Simulation summary

Compound	Space group	Case	experimental value	Method	Remark	Result
PtLa6O12	R-3	-	-	r2SCAN	-	energy of formation -3.02 eV per atom
Ca4RhPd	C2/c	-	-	r2SCAN	-	field gradient Vzz (Rh) -10.2 ×10²¹ V/m²; field gradient's asymmetry (Rh) 0.39; field gradient Vzz (Pd) 4.21 ×10²¹ V/m²; field gradient's asymmetry (Pd) 0.58; quadrupole coupling size (Pd) 67.1 MHz; highest NQR line (Pd) 19.0 MHz
C9H7AgN2	P21	carbon vacancy, Wyckoff position 2a (0.43, 0.62, 0.99)	-	DD-RSH-CAM	-	transition level above valence band (0/-2) 4.79 eV; transition level below conduction band (0/-2) 0.22 eV
SnSr2N2	Cmce	-	-	r2SCAN	-	permittivity at 633 nm (ε1) 7.3; permittivity at 633 nm (ε2) 1.8
monoclinic yttrium oxytungstate	-	holes	-	r²SCAN with spin–orbit coupling	The holes are so heavy that they may hop rather than move in bands, which the calculation assumes	highest power factor over relaxation time (600 K) 12 ×10¹⁰ W/(m K² s); highest power factor over relaxation time (900 K) 12 ×10¹⁰ W/(m K² s)
NaFe(SO4)2	C2/m	-	-	r²SCAN+U	-	elastic constant (C44) 33.6 GPa; elastic constant (C55) 22.0 GPa; elastic constant (C66) 41.1 GPa; elastic constant (C15) -12.0 GPa; elastic constant (C25) -10.1 GPa; elastic constant (C35) -7.4 GPa
ordered Ga0.25Al0.75Sb (1 0 0) surface	P-43m	top layer a half layer of Al, then 2 Sb, from the bulk band edges	-	HSE06	-	surface electron affinity 3.58 eV
Cr2Sr2OSe2F2	I4/mmm	-	-	r2SCAN	-	mean electron mass 0.84 electron masses
PrNa3N	P4/nmm	-	-	r2SCAN	-	density 2.56 g/cm³; energy above competing phases 42 meV/atom; states at Fermi level 0.35 per eV per atom
MgCa4Te5	R-3m	-	-	SOGGA	doubtful: it includes the strain energy of another functional's geometry	energy of formation -1.42 eV per atom
C4H12CuN10O2	P21/c	-	-	r²SCAN+rVV10	-	quadrupole coupling size (O) 8.06 MHz; highest NQR line (O) 2.19 MHz
AuBe	P213	-	Debye temperature = 295 K (B20 (FeSi type), calorimetric, low-temperature heat capacity)	r2SCAN	metallic, and in good metals electrons carry most of the heat	electronic thermal conductivity by Wiedemann Franz at 300 K 30 W/(m K); bulk over shear modulus 3.27; longitudinal sound speed 4.12 km/s; transverse sound speed 1.92 km/s; mean sound speed 2.16 km/s; Debye temperature 275 K; minimum lattice thermal conductivity 0.81 W/(m K)
Mo8V3	C2/m	-	-	r2SCAN	-	states at the Fermi level 0.51 per eV per atom
Ti3Mn2S8	C2/m	-	-	r2SCAN	-	mean Bader basin volume (Mn) 11.4 Å³; mean Bader basin volume (Ti) 8.9 Å³; mean Bader basin volume (S) 24.8 Å³
Ag2TlCsF6	R3	-	-	r2SCAN	-	energy above hull 60 meV/atom; cohesive energy 3.24 eV/atom; density 5.95 g/cm³; formation energy with spin-orbit coupling -1.847 eV/atom
VLiCs2S4	Fddd	-	-	r²SCAN+rVV10	-	mean on site force constant (Cs) 28 N/m; mean on site force constant (Li) 59 N/m; mean on site force constant (V) 416 N/m; mean on site force constant (S) 126 N/m
RbPrSe2(10-14) (R-3m)/BP(110) (F-43m) interface	-	-	-	r²SCAN+rVV10 with HSE06 band edges	4f levels left out	valence offset (film less substrate) -0.89 eV; conduction offset (film less substrate) -0.33 eV
CrIn2F6	P-1	-	-	r²SCAN+U	-	bulk modulus 50 GPa
Zr2Te	C2/m	-	-	r²SCAN+rVV10	-	states at the Fermi level per eV per atom of its element (Zr 4d) 0.74; states at the Fermi level per eV per atom of its element (Te 5s) 0.007; states at the Fermi level per eV per atom of its element (Te 5p) 0.083
Yb2CaLi4As2P2	Immm	-	-	r2SCAN	-	calculated band gap 0.00 eV
Pt4Pd5Fe4	I4/m	-	-	r2SCAN	-	states at the Fermi level 0.52 per eV per atom
ordered CdSe0.5S0.5	P-4m2	fluorine at the sulfur position	-	HSE06	-	transition level above valence band (+1/0) 1.74 eV; transition level below conduction band (+1/0) 0.02 eV
Cu3YPb2Sr2O8	Pmna	-	-	r2SCAN	-	Neel temperature 229 K; mean field temperature 390 K; Curie Weiss temperature -330 K; magnon bandwidth 452 meV; fastest magnon speed 140 km/s; slowest magnon speed 3.9 km/s
Al3RhRu3Ti	P4mm	hafnium at the titanium position, 1 of 4 replaced	-	TM	-	density of states within about 0.4 eV of the Fermi level 0.540 states/eV per atom